Simulation summary

r2SCAN run on Ga4SiO8 [C2/m, #12] finished: energy above hull = 65 meV/atom, cohesive energy = 5.22 eV/atom, density = 5.32 g/cm³
r²SCAN+U run on BiMnSbO6 [P42nm] finished: nearest neighbours (Sb–O) = 1.99 Å, nearest neighbours (Mn–O) = 2.05 Å, nearest neighbours (Bi–O) = 2.13 Å
r²SCAN+rVV10 run on Ba2BiSbS5 [Cmc21] finished: nearest neighbours (Sb–S) = 2.57 Å, nearest neighbours (Bi–S) = 2.68 Å, nearest neighbours (Ba–S) = 3.12 Å
r2SCAN run on Ag2CaSiS4 [I222, #23] finished: elastic constant (C44) = 13.4 GPa, elastic constant (C55) = 11.2 GPa, elastic constant (C66) = 15.4 GPa
r²SCAN+rVV10 with HSE06 band edges run on CdS (10-10) (P63mc) on a CuInO2 (01-12) (R-3m) substrate finished: valence offset (film less substrate) = -0.71 eV, conduction offset (film less substrate) = -0.20 eV
r2SCAN run on Pt5Hf3 [P4/mmm, #123] finished: permittivity at 633 nm (ε1) = 7.6, permittivity at 633 nm (ε2) = 8.8
r2SCAN run on Sc3Hf2B4N3 [R-3m] finished: volume = 10.7 Å³ per atom
r²SCAN+rVV10 run on CoGa2Se4 [I-42m], -0.75% biaxial strain in the (001) plane finished: largest spin moment on one atom = 2.370 μB, energy relative to the unstrained cell = 0.709 meV/atom, mean in-plane stress, positive in tension = -0.656 GPa
r²SCAN+rVV10 with HSE06 band edges run on Fm-3m PbS(110) on Fd-3m Gd2Ti2O7(110) (remark: 4f levels left out) finished: valence offset (film less substrate) = 2.89 eV
BLYP run on CuPbAsS3 [Pmn21, #31] finished: formation energy = -0.34 eV per atom
r²SCAN with HSE06 band edges run on AlN (000-1)–AuZn interface (remark: this method failed its lab check) finished: electron barrier = 3.25 eV, hole barrier = 2.36 eV
r²SCAN + spin-orbit coupling run on kawazulite (Bi2Te2Se) (remark: The undoped crystal's own electrons and holes change the coefficient by 10 μV/K or more up to 10¹⁸ per cm³ at 300 K, up to 10¹⁹ at 600 K and up to 10²⁰ at 900 K, and the second set's often at heavier doping and lower temperature too. Those values, of which some even have their sign reversed, hang on the gap, and on giving electrons and holes the same relaxation time. r2SCAN usually makes a gap too narrow. HSE06 gives these bands a gap of 0.27 eV) finished: undoped Seebeck coefficient with scattering by density of states (300 K) = -364 μV/K, undoped Seebeck coefficient with scattering by density of states (600 K) = -197 μV/K, undoped Seebeck coefficient with scattering by density of states (900 K) = -147 μV/K
r²SCAN+U run on LiCrSnCl6 [P-31c] finished: quadrupole coupling size (Cl) = 25.2 MHz, highest NQR line (Cl) = 13.3 MHz
PBEsol run on Hf2ScKO6 [Imm2, #44] (remark: without LO-TO splitting) finished: highest zone-center phonon frequency = 802 cm⁻¹
r2SCAN run on FeCrNb [Amm2, #38] finished: elastic constant (C44) = 63.8 GPa, elastic constant (C55) = 74.4 GPa, elastic constant (C66) = 70.6 GPa
r²SCAN+rVV10 run on MnPt2AsF3 [P-1] finished: volume = 15.6 Å³ per atom
r2SCAN run on RhRuYGe2 [I-4m2, #119] finished: permittivity at 633 nm (ε1) = 3.4, permittivity at 633 nm (ε2) = 18
r²SCAN+rVV10 run on amorphous Sn0.47Ga0.45Zn0.08O1.695 (remark: a learned potential made the glass) finished: mean Born charge (Ga) = 3.07 e, mean Born charge (O) = -2.04 e, mean Born charge (Sn) = 4.04 e, mean Born charge (Zn) = 2.26 e
r²SCAN on a learned potential's paths run on SrZn2 [Imma], Zn migration by the interstitial mechanism, path: the easiest that leads in all three directions finished: migration barrier in all three directions = 0.31 eV
HSE06 run on Ta7BiO19 [P-6c2, #188] finished: calculated least direct gap = 4.52 eV, calculated band gap with spin-orbit coupling = 4.06 eV, calculated least direct gap with spin-orbit coupling = 4.06 eV
r²SCAN+rVV10 run on RaAcAgS3 [C2/m] finished: hole mass (along b) = 0.62 m_e, hole mass (along c) = 0.87 m_e, hole mass (normal to the bc plane) = 10 m_e
r2SCAN run on Sr-åkermanite (Sr2MgSi2O7) [P-421m] finished: shear modulus = 47.9 GPa, Young's modulus = 123 GPa, Poisson ratio = 0.28, density = 3.68 g/cm³, hydrostatic bulk modulus = 94.5 GPa, universal anisotropy index = 0.08 [measured: bulk modulus 107 GPa (high-pressure synchrotron X-ray diffraction)]
r²SCAN+D3(BJ) run on CuF3 (copper(III) fluoride) [C2/m, #12], -0.8% biaxial strain in the (001) plane finished: lattice constant a = 4.957 Å, lattice constant b = 8.574 Å, lattice constant c = 4.759 Å, density = 4.212 g/cm³, mean distance to the nearest neighbour = 1.892 Å, shortest distance from Cu to its first shell of neighbours = 1.891 Å
r²SCAN+rVV10 run on C20H20N2O8Zn [P-1, #2] finished: energy above hull = 190 meV/atom, cohesive energy = 4.98 eV/atom, density = 1.80 g/cm³